The ionization energy of the boron atom is 8.30 eV. What is the ionization energy of carbon? It is 11.26 eV. The ionization energy of nitrogen is 14.53 eV. The element oxygen has an ionization energy of 13.62 eV. For fluorine, the ionization energy is 17.42 eV. What is the ionization energy of neon? It is 21.56 eV. The ionization energy of sodium is 5.14 eV. The ionization energy of magnesium is 7.65 eV. The ionization energy of the aluminum atom is 5.99 eV. For silicon, the ionization energy is 8.15 eV.